DFT results

With DFT (r2SCAN), we obtain for rubidium lithium titanium oxide (RbLiTiO3) in Cmcm a ΔEf of -2.72 eV/atom.
Calculations on cesium tantalum selenide (CsTaSe3) in P63mc with r²SCAN+rVV10 yield a ΔEf of -1.17 eV/atom.
Calculations on A15 trimolybdenum silicide in Pm-3n with SCAN (remark: doubtful: it includes the strain energy of another functional's geometry) yield a ΔEf of -0.29 eV/atom. In experiments on it, the formation enthalpy is -116.4 kJ/mol, or -0.3016 eV/atom (298 K, Knudsen effusion).
Calculations on intermetallic W2Al3 in I4/mmm with PET-OMAD-S (machine-learned potential) yield a ΔEf of 0.09 eV/atom.
Calculations on rock-salt ZrC in Fm-3m with PBE+SOC (remark: doubtful: it includes the strain energy of another functional's geometry) yield a ΔEf of -0.92 eV/atom. As measured, it has a formation enthalpy of -45 kcal/mol (298 K).
Calculations on strontium chromium fluoride (SrCrF4) in I4/mcm with DFT (PBE) yield a ΔEf of -3.10 eV/atom.
With r²SCAN+U, we obtain for sodium nickel iron oxide (Na2NiFe2O5) in R3m a ΔEf of -1.64 eV/atom.
With r²SCAN+U, we obtain for ZnNiO2 in Fd-3m a ΔEf of -1.41 eV/atom.
With DFT (PBE), we obtain for Li4Hf2Se3S3 in P-62m a ΔEf of -1.37 eV/atom.
Calculations on NiPS4 in P-1 with DFT (r2SCAN) yield a ΔEf of -0.30 eV/atom.
With r²SCAN+U, we obtain for lepidocrocite (iron oxyhydroxide) in Cmcm a ΔEf of -1.43 eV/atom. As measured, FeO2H (Cmcm) has a formation enthalpy of -549.6 kJ/mol (powder, 298.15 K, acid-solution calorimetry).
With DFT (r2SCAN), we obtain for SrNiSbH in Pnma a ΔEf of -0.59 eV/atom.